Simulation summary

formula  space group  system  method  result  observed
Tl₃PuS₃  P2₁/m  -  r2SCAN+rVV10  other spins edge below the valence band top 1.23 eV; other spins edge above the conduction band bottom 0.05 eV  -
ordered Ba₀.₂Sr₀.₈O  C2/m  1s core orbital of oxygen, reference: IrO2, in space group 136  r2SCAN  binding energy from the valence band top 527.13 eV; binding energy shift -2.87 eV; initial state part of the shift -4.30 eV; screening part of the shift 1.44 eV  -
ZrRh5Al4  P4/mmm  (110) surface, 8.4 Å film  r2SCAN  work function 4.49 eV  -
(001) BaCaSn surface  Pnma  4.8 Å film  PBEsol  surface energy 0.49 J/m2  -
mullite-type BiMn₂O₅  -  -  PBE  bulk modulus 134 GPa  bulk modulus 138 GPa (synchrotron powder XRD in diamond anvil cell)
MgPtPd₂  P4/mmm  -  PBEsol+DMFT  largest lasting moment of a d shell in the paramagnet 0.043 μB; largest instantaneous moment of a d shell 0.615 μB; mass enhancement of the quasiparticles 1.037  -
Fe₂MnSi  P4/mmm  -  r2SCAN  permittivity at 633 nm (ε1) -3.6; permittivity at 633 nm (ε2) 27  -
CaRhF₆  R-3  -  r2SCAN  vibrational free energy (50 K) 51 meV/atom; vibrational free energy (100 K) 48 meV/atom; vibrational free energy (200 K) 34 meV/atom; vibrational free energy (298 K) 11 meV/atom; vibrational free energy (600 K) -98 meV/atom; vibrational free energy (1000 K) -300 meV/atom  -